Reported measurements

composition, source, cell volume V
"Fe2Ti4O (E9_3, Fd-3m, 112 atoms per cell)", measured, "1433 Å³, or 12.80 Å³ per atom"
"Cd3H14S3N2O16 (Cmc21, 152 atoms per cell, 296 K, diffraction)", measured, "1500 Å³, or 9.87 Å³ per atom"
"Ca5Pb9MnSi9O33 (ganomalite, P-6, Z = 1)", measured, "846 Å³, or 14.84 Å³ per atom"
"CsAuS2O8 (P21/c, 48 atoms per cell, diffraction)", measured, "773.4 Å³, or 16.11 Å³ per atom"
"Rb2Mn2(SO4)3 (langbeinite, P213, 76 atoms per cell, X-ray powder diffraction)", measured, "1066 Å³, or 14.02 Å³ per atom"
"W3N4 (Pm-3m, Z = 1, diffraction)", measured, "70.04 Å³, or 10.01 Å³ per atom"
"Lu2SiO5 (P21/c, 32 atoms per cell, diffraction)", measured, "385.4 Å³, or 12.04 Å³ per atom"
"K3FeSe3 (P21/c, Z = 4, diffraction)", measured, "852.8 Å³, or 30.46 Å³ per atom"
"La2Fe2S2O3 (I4/mmm, 18 atoms per cell, powder, 295 K, combined X-ray and neutron Rietveld refinement)", measured, "291.9 Å³, or 16.22 Å³ per atom"
"Tl2SnSe3 (Pnma, 48 atoms per cell, diffraction)", measured, "1397 Å³, or 29.10 Å³ per atom"
"UOF4 (rhombohedral, R3m, hexagonal axes, Z = 9, X-ray diffraction)", measured, "865.7 Å³, or 16.03 Å³ per atom"
"Sc2Te3 (Fddd, 80 atoms per cell, 298 K, diffraction)", measured, "2353 Å³, or 29.41 Å³ per atom"
"SrPdSn (Pnma, 12 atoms per cell, powder X-ray diffraction)", measured, "291.9 Å³, or 24.33 Å³ per atom"
"U2IrC2 (I4/mmm, Z = 2, diffraction)", measured, "151.2 Å³, or 15.12 Å³ per atom"
"SrBPO5 (P3121, 24 atoms per cell, diffraction)", measured, "276.9 Å³, or 11.54 Å³ per atom"
"Na2MgAlF7 (Imma, Z = 4, diffraction)", measured, "515.6 Å³, or 11.72 Å³ per atom"